Computed values

| Formula | Space group | Case | Functional | Remark | Result | lab value |
|---|---|---|---|---|---|---|
| D022 titanium trialuminide | - | - | PBEsol | without LO-TO splitting | ω_max(Γ) 350 cm-1 | - |
| MoTaLiO6 | #113 | - | r²SCAN | - | enthalpy of formation -2.6 eV/atom | - |
| Sn3GeO8 | #65 | - | MACE-MPA-0 (machine-learned potential) | - | energy difference ΔE with respect to the Immm ordered configuration -4.345 meV/atom | - |
| GaTaCo2 | #225 | - | r²SCAN | - | enthalpy of formation -0.4 eV/atom | - |
| CsRb2I3 | P-3m1 | - | PBEsol | - | ρ_calc 4.406 g cm⁻³; ⟨d_NN⟩ 3.790 angstrom; a-axis length 6.231 angstrom; c 7.673 angstrom; average distance from Cs to its 8 nearest neighbors 3.837 angstrom; average distance from Rb to its 8 nearest neighbors 3.816 angstrom | - |
| AsP | Cmc21 | - | rev-vdW-DF2 | - | modulus of rigidity (Hill average) 21.19 GPa; Hill-averaged Young's modulus 52.65 GPa; Hill-averaged Poisson ratio 0.242 | - |
| CoSrO2 | #122 | - | r²SCAN+U+rVV10 | - | net magnetization 0.0 Bohr magnetons per atom | - |
| BiSbSeTe2 | #160 | free-standing 2D crystal, 1 layer | LDA | - | cleavage energy E_cl 0.3 J/m2 | - |
| ZnSe (zinc(II) selenide) | #194 | - | PBEsol | without LO-TO splitting | ω_max(Γ) 192 cm-1 | ZnSe (zinc blende, F-43m): highest zone-centre phonon = 205 cm⁻¹ (powder, 300 K, Raman scattering) |
| LuTe3 | P4/nmm | - | r²SCAN+rVV10 | - | enthalpy of formation -0.9 eV/atom | - |
| Ta2RuN3 | P-62m | - | MACE-MPA-0 (machine-learned potential) | - | frequency of the lowest Γ-point optical mode (negative values denote imaginary frequencies) -42.87 cm-1 | - |
| Ti2DyNaO6 | #31 | - | r²SCAN, for one domain at 0 K | - | absolute c-axis piezoelectric strain coefficient d_33 7.1 pC/N | - |